1. Nb3Au2 intermetallic (I4/mmm), biaxially strained by +0.5% in the (001) plane: PET-OMAD-S (machine-learned potential) atomic volume 17.3 A^3/atom [lab value: unstrained Nb3Au2 (I4/mmm): volume 17.34 Å³/atom (diffraction)]
2. PbSn3Se4 (lead tin selenide) (Pm-3m), (310) surface plane: r²SCAN+rVV10 specific surface energy 0.36 J/m²
3. YI3 (yttrium iodide) (R-3): r²SCAN+rVV10 and r²SCAN frequency of the most intense IR-active phonon 148 cm⁻¹, integrated intensity of the strongest infrared absorption band 381 km/mol, combined IR intensity of all vibrational modes 505 km/mol, highest polar longitudinal optical phonon frequency 209 cm⁻¹
4. TcCs2I5Br (I4mm): r²SCAN+rVV10 ⟨V_Bader⟩(Cs) 38.3 Å³, ⟨V_Bader⟩(Tc) 15.6 Å³, ⟨V_Bader⟩(I) 45.6 Å³, ⟨V_Bader⟩(Br) 38.9 Å³
5. CdCs2Cl2Br2 (I4/mmm): PBE0 lowest zone-center optical phonon frequency (negative if imaginary) 37.85 cm⁻¹
6. CrCoNi6 (Amm2): r²SCAN + SOC Co orbital moment for magnetization along the b axis 0.073 Bohr magnetons
7. Ni5Ir intermetallic (C2/m): r²SCAN avg. Bader charge (Ni) 0.11 e, avg. Bader charge (Ir) -0.54 e
8. Pd8Te (palladium telluride) (I4/mmm), -1% strain applied along the [001] axis: PBEsol lowest zone-center optical phonon frequency (negative if imaginary) 81.82 cm⁻¹
9. MoSi2-type Ti2Pd (I4/mmm), +1.5% biaxial strain in the (110) plane: r²SCAN lowest zone-center optical phonon frequency (negative if imaginary) 140.1 cm⁻¹
10. Al2Ge2O7 (P-1), (011) surface: r²SCAN specific surface energy 1.36 J/m²
11. RbNiRuBr6 (rubidium nickel ruthenium bromide) (P312): r²SCAN+U+rVV10 energy above the convex hull 59 meV per atom, theoretical density 4.27 g/cc
12. Sc3Zn2Ga3 intermetallic (Cmcm): r²SCAN ωp 2.67 eV, root-mean-square Fermi velocity 3.56 ×10⁵ m/s, λ × ρ0 26.1 ×10⁻¹⁶ Ω m², lowest plasma frequency ωp 2.12 eV, maximum plasma frequency 2.98 eV, ρλ product along the best axis 21.0 ×10⁻¹⁶ Ω m²
13. Sr2NBr (R-3m), CB electrons: r²SCAN + SOC thermoelectric power at 600 K and a carrier density of 1e+18 cm⁻³ -621 uV/K, thermoelectric power at 600 K and a carrier density of 1e+19 cm⁻³ -423 uV/K, thermoelectric power at 600 K and a carrier density of 1e+20 cm⁻³ -232 uV/K, thermoelectric power at 600 K and a carrier density of 1e+21 cm⁻³ -83 uV/K
14. CsCe2Br6 (cesium cerium bromide) (P-31m): HSE06 highest Ce on-site moment magnitude within atom-centered spheres 1.30 Bohr magnetons
15. RbPbNpCl6 (P-31c): r²SCAN+rVV10 n-type DOS effective mass 21 m0, effective DOS Nc (T = 300 K) 2.4e+21 cm⁻³, gap to the next-higher conduction band in the same spin channel 0.00 eV, opposite-spin CB edge relative to the overall CB minimum 0.75 eV, effective hole mass for density of states calculations 20 m0, NV (300 K) 2.3e+21 cm⁻³
16. a-LaSiAlON (14.1 at.% La, 13.3 at.% Si, 11.7 at.% Al, 51.7 at.% O and 9.1 at.% N): r²SCAN+rVV10 (remark: a learned potential made the glass; this method failed its lab check; its conductivities tend to be low) thermal conductivity at 300 K from Allen-Feldman theory 0.728 W/(m K), Dth at 300 K 0.360 mm²/s